27H-SiC, uniaxial [11$\bar{2}$0] strain of +1% by GGA-PBEsol → volume 10.4 Å3/atom; vs measured: unstrained SiC (R3m): volume = 10.33 Å³/atom (diffraction)
tetragonal LiNbPt$_{2}$ (P4/mmm), -1% isotropic strain within the (001) plane by SevenNet-0 (machine-learned potential) → volume 15.3 Å3/atom
cubic ScPtCuIn (F$\bar{4}$3m) by r²SCAN+SOC → volume 16.9 Å3/atom
hexagonal NbIrCo (P6$_{3}$/mmc), uniaxial [11$\bar{2}$0] strain of +1.2% by r²SCAN → volume 13.9 Å3/atom
Li3VO4 (P2/c) by PET-OMAD-S (machine-learned potential) → volume 8.3 Å3/atom; vs measured: Li3VO4 (Pmn21): volume = 10.65 Å³/atom (diffraction)
tetragonal Zn$_{2}$SnPbSb$_{4}$ (I$\bar{4}$) by r²SCAN+SOC → volume 32.2 Å3/atom
La2Pd3Zn4Sn (P-4m2) by r²SCAN → volume 20.1 Å3/atom
Tl3Mn2SnF9 (P-3m1) by r²SCAN+U → volume 16.8 Å3/atom